Calculations on AuMg4Ba2Ge3 (P-4m2, No. 115) with r²SCAN yield a L* of 67, a CIELAB red-green coordinate a* of 5, a b* (CIELAB color) of -10 and a colour coordinate C* (CIELAB) of 11. With AMSET without the carriers' screening of phonons (r2SCAN's bands fitted to HSE06's, with spin-orbit coupling), we obtain for Cu2Co2Ti3Sb4 (P-4m2, No. 115) (temperature: 300, bands: hse06, carriers: electrons, doping: 19) an n-type Seebeck coefficient S (10¹⁹ cm⁻³, 300 K, AMSET) of -377 μV K⁻¹. Calculations on Pu2LaO6 (Cm, No. 8) with r2SCAN+U yield a magnetic moment per atom of 0.78 Bohr magnetons per atom. With r²SCAN, we obtain for SrRbCsF4 (I4mm, No. 107) a minimum strontium–fluorine bond distance d_min of 2.36 Å, a minimum rubidium–fluorine bond distance d_min of 2.75 Å and a minimum cesium–fluorine bond distance d_min of 2.76 Å. Calculations on Ga3LiK2F12 (R-3m, No. 166) with HSE06 yield a calculated smallest direct band-gap energy Eg,dir of 7.90 eV and a bandgap calculated with spin–orbit coupling (SOC) of 7.77 eV. Calculations on the point defect Mg_Ga in Ga2GeO5 (Cmcm, No. 63) (Δμ at the growth limit of lowest defect ΔHf) with r2SCAN with HSE06 band edges (remark: further charges may be stable) yield an E_form at the VBM (q = +1) of 2.25 eV, an E_form at the VBM (q = 0) of 1.60 eV and an E_form at the VBM (q = -1) of 2.98 eV. Calculations on I-43m Li3NbO4(100) on Amm2 BaTiO3(100) with r2SCAN+rVV10 yield an interfacial work of separation of 1.92 J/m^2, a minimum atom–atom distance between film and substrate of 1.98 Å and a potential step due to the interface dipole of -0.538 eV. Calculations on Ir2Ta (Cmmm, No. 65) with r²SCAN yield a worst-axis ρ0λ of 29.0 ×10⁻¹⁶ Ω m². With r2SCAN+rVV10, we obtain for C14H14Cu2I2N4 (C2/c, No. 15) a stiffness matrix element C46 of -2.1 GPa. Calculations on melt-quenched amorphous Zr0.47Hf0.29Si0.24OxNy (N/(N+O) = 0.09) with r2SCAN+rVV10 (remark: a learned potential made the glass) yield a density of 5.971 g/cm^3, a Young's modulus of 125.561 GPa, an average cation coordination of 5.768, an average nearest-neighbor bond length of 2.046 Å and a formation energy per atom of -3.295 eV atom⁻¹. With r²SCAN, we obtain for the (201) surface of Ta5Zn (Cmmm) an E_surf of 2.55 J/m^2. Calculations on K2HfSi3O9 (P63/m) with r²SCAN yield a main component Vzz of the EFG tensor at K of 2.82 ×10²¹ V/m², a η of the EFG at K of 0.00, a modulus of the potassium nuclear quadrupole coupling e²Qq/h of 4.12 MHz, a highest K NQR frequency of 2.06 MHz, a main component Vzz of the EFG tensor at Hf of -3.33 ×10²¹ V/m² and a η of the EFG at Hf of 0.00. With HSE06, we obtain for coesite (SiO2) (biaxially strained by -2% in the (100) plane) a calculated electronic band gap of 7.76 eV. In the lab, unstrained SiO2 (phase not stated) shows a band gap of 9.0 eV (300 K). With HSE06, we obtain for LaTlLi2O4 (I-42m, No. 121) a calculated electronic band gap of 3.17 eV. Calculations on Ho5S7 (C2/m, No. 12) with r²SCAN yield a λep of 0.26, a proportion of the total e-ph coupling strength λ carried by the three lowest-lying branches of 8 %, a critical temperature for superconductivity with the 4f electrons treated as nonmagnetic of 0.00 K, a superconducting transition temperature from an anisotropic calculation without 4f moments of 0.00 K, an electronic specific heat coefficient γ including electron-phonon enhancement of 3.9 mJ/(K² mol of formula units) and a Fermi-level density of states g(EF) summed over spin of 0.11 per eV per atom. Calculations on TaO2 (P-3m1, No. 164) with rVV10 yield a lowest q = 0 optical phonon frequency ν_opt (minus sign if imaginary) of 299.3 1/cm. Calculations on AlNd2O3N (I4mm, No. 107) with r²SCAN yield an rms displacement of Nd along c at 298 K of 0.055 Å, an rms vibrational amplitude of neodymium in a direction perpendicular to c at 298 K of 0.063 Å, an rms displacement of Al along c at 298 K of 0.077 Å, an rms vibrational amplitude of aluminum in a direction perpendicular to c at 298 K of 0.052 Å, an rms displacement of O along c at 298 K of 0.078 Å and an rms vibrational amplitude of oxygen in a direction perpendicular to c at 298 K of 0.072 Å. With r2SCAN+rVV10, we obtain for C6H6CuN8O4 (P21/c, No. 14) a depth of the other spin channel's band edge below the valence band maximum of 0.55 eV and an opposite-spin conduction band edge above the CBM of 1.55 eV. Calculations on orthorhombic black P with r2SCAN+rVV10 yield a bulk modulus B of 35 GPa. Experimentally, P (Cmce) has a bulk modulus of 29.8 GPa (A17 orthorhombic, 300 K, high-pressure powder XRD in diamond anvil cell). Calculations on Sn8AgNi (C222, No. 21) with GGA-PBEsol yield a bulk modulus B of 62 GPa. With r2SCAN+rVV10 with HSE06 band edges, we obtain for the point defect O_Cl in PtBaCl6 (C2/c, No. 15) (Wyckoff position 8f (0.2, 0.49, 0.5)) a zero-phonon line (ZPL) for hole capture at q = -1 of 2.15 eV, a lattice relaxation energy for hole capture by the -1 charge state of 0.71 eV, an average phonon energy ⟨ħω⟩ for hole trapping at a defect of charge -1 of 31 meV, a lower-bound Huang-Rhys factor for capture of a hole by the defect with charge -1 of 22.8, a classical energy barrier for hole capture by multiphonon emission at charge -1 of 0.72 eV and a luminescence band maximum for radiative capture of a hole by the defect with charge -1 of 1.44 eV. With r²SCAN, we obtain for Ni5Rh4 (I4/mmm) a 3d-projected electron count per Ni site in the occupied bands of 8.7, a centre of gravity of the occupied Ni 3d states with respect to the Fermi energy of -2.30 eV, a 4d-projected electron count per Rh site in the occupied bands of 8.3 and a centre of gravity of the occupied Rh 4d states with respect to the Fermi energy of -3.03 eV. Calculations on a two-dimensional structure of Sb2SSe2 (R-3m, No. 166) (1-layer) with HSEsol yield a calculated electronic band gap of 0.95 eV. As measured, Sb2SSe2 (alloy, Pnma) has a band gap of 1.25 eV (nanostructure, optical absorption). Calculations on Ir4NiY2Ge3 (P-4m2, No. 115) with r²SCAN yield a bulk modulus B of 179 GPa. Calculations on the (100) CoZrSi surface (P4/nmm, No. 129) (13.0 Å thin film) with v2-sregTM yield an electronic DOS in a window of about ±0.2 eV centered on the Fermi energy of 0.697 states/eV per atom. With r²SCAN, we obtain for Sn2PrLi (Cmcm, No. 63) an optical reflectivity R at 450 nm of 49 %, an optical reflectivity R at 550 nm of 50 %, an optical reflectivity R at 633 nm of 54 % and an optical reflectivity R at 650 nm of 54 %. Calculations on RuHfI6 (P-31m, No. 162) ((0001) in-plane biaxial strain of +1.5%, no out-of-plane cell relaxation) with HSE06+D3 (remark: without LO-TO splitting) yield a top zone-centre optical mode of 208 1/cm. With r²SCAN, we obtain for CsNaCd2As2 (P-3m1) a V/N of 28.2 Å³/atom. Calculations on K0.5Na0.5TaO3/LaGaO3 on K0.5Na0.5TaO3(001) with a dielectric-dependent hybrid + spin-orbit coupling (remark: this method failed a lab check: barrier for electrons) yield an Ec(LaGaO3) - Ec(K0.5Na0.5TaO3) of 1.838 eV. With r²SCAN, we obtain for the neutral point defect Sc_Zn in Zn3CuSc3Si2 (P31m, No. 157) (27 atoms/cell) an electronic DOS in a window of about ±0.4 eV centered on the Fermi energy of 0.373 states/eV per atom. With GGA-PBEsol, we obtain for tetragonal CuSrO2 a V/N of 13.0 Å³/atom. With r²SCAN, we obtain for Pd5Mg6As (Immm, No. 71) a DOS at the Fermi level of 0.31 per eV per atom.